Formula; Space group; Theory; Volume per atom [Å^3/atom]; experimental value
SrCa₄O₅; I4/m; r²SCAN; 14.4; -
NbW₃TiC₅; P3m1; GGA-PBEsol; 10.5; -
Ta₂Nb₂C₃; C2/m; r²SCAN; 12.5; -
C13H10CuN2O6; P-1; r²SCAN+rVV10; 9.1; -
Ti24S25; C2; r²SCAN; 15.2; -
Zr₃RuGa₃Ge₂; P6̄2m; r²SCAN; 17.3; -
Mg₂₅SnSe₂₇; I4mm; r²SCAN+rVV10; 20.8; -
BaPbZr₂O₆; Amm2; SCAN; 14.7; -
VMo₂; Cmcm; r²SCAN+D3(BJ); 14.6; -
YSeF; C2/m; vdW-DF-cx; 20.9; YSeF (Pnma): volume 21.28 Å³/atom (diffraction)
MgZn₆Ga₁₂; R3̄; r²SCAN; 17.8; -
Mo₂PtRh; I4/mmm; HSE; 14.6; -